| formula | space group | system | experimental value | functional | remark | result |
|---|---|---|---|---|---|---|
| DyPdPb | P-62m | - | - | r²SCAN | - | states at the Fermi level per eV per atom of its element (Dy 5d) 0.35; states at the Fermi level per eV per atom of its element (Pd 4d) 0.11; states at the Fermi level per eV per atom of its element (Pb 6s) 0.032; states at the Fermi level per eV per atom of its element (Pb 6p) 0.22 |
| beta-germanium disulfide | - | - | GeS2 (amorphous): refractive index = 2.2 (at 589 nm) | HSE | - | electronic permittivity 4.42; refractive index 2.10; birefringence 0.302; reflectance below the gap 0.126; electronic polarisability 9.86 Å³ per formula unit |
| NaBa3PdO6 | R-3c | - | - | r²SCAN | - | magnetisation 0.066 T; spin polarisation at Fermi level -98 % |
| Al2Ge | Pmma | - | - | r²SCAN | - | energy of formation 0.02 eV per atom |
| beta-gallium selenide | - | substitutional nitrogen impurity at the selenium site, at the defect's most favorable μ limit | - | r2SCAN+rVV10 with HSE06 band edges | - | formation energy with Fermi level in mid gap 1.49 eV |
| Ba5P8 | C2/m | - | - | r2SCAN+rVV10 | - | energy above hull 89 meV/atom; cohesive energy 4.06 eV/atom; density 4.04 g/cm³ |
| ZnFeSn2O6 | P1 | - | - | r2SCAN+U | - | mean electron mass 0.26 electron masses |
| CaSc4NiO8 | R3m | - | - | r²SCAN | - | lattice constant a 6.335 Å; lattice constant c 15.11 Å |
| Nd2(HPO3)3·H2O | P21/c | - | - | r²SCAN | - | shear modulus 28.8 GPa; Young's modulus 73.7 GPa; Poisson ratio 0.28; density 3.82 g/cm³; hydrostatic bulk modulus 53.3 GPa; universal anisotropy index 0.51 |
| chalcopyrite AGSe | I-42d | gallium monovacancy | - | r2SCAN+rVV10 with HSE06 band edges | further charges may be stable | transition level above valence band (+2/-1) 0.08 eV; transition level below conduction band (+2/-1) 1.35 eV |
| MgLaNi2P2 | P-3m1 | - | - | HSE12s | - | density of states within about 0.2 eV of the Fermi level 0.325 states/eV per atom |
| CePtZn | Pnma | - | - | r²SCAN | - | density 10.77 g/cm³; energy above competing phases -47 meV/atom; cohesive energy 4.65 eV/atom; states at Fermi level 1.42 per eV per atom |
| Ru2MnGa | Fm-3m | on the lattice of Co2MnGa | - | SevenNet-l3i5 (machine-learned potential) | without LO-TO splitting | top optical phonon 272 cm⁻¹ |
| 2H-MoS2 | P63/mmc | O on S's site next to Re on Mo's site | - | r²SCAN | the donor level of Re_Mo is probably too deep | binding energy (positive if they attract) (O_S(0) + Re_Mo(+1) → O_S–Re_Mo(+1)) -0.18 eV; binding energy (positive if they attract) (O_S(0) + Re_Mo(0) → O_S–Re_Mo(0)) -0.12 eV |
| tetragonal sodium aluminum hydride | - | - | volume = 11.92 Å³/atom (diffraction) | r2SCAN+D3(BJ)-ATM | - | volume 11.0 Å³ per atom |
| monoclinic hafnia | P21/c | sulfur–fluorine complex (S_O–F_i) | - | HSE | S_O–F_i(+3) can rearrange into a lower defect; S_O–F_i can rearrange into a lower defect; the host may rearrange around S_O–F_i(+3) | transition level above valence band (+3/+2) 1.50 eV; transition level below conduction band (+3/+2) 4.18 eV |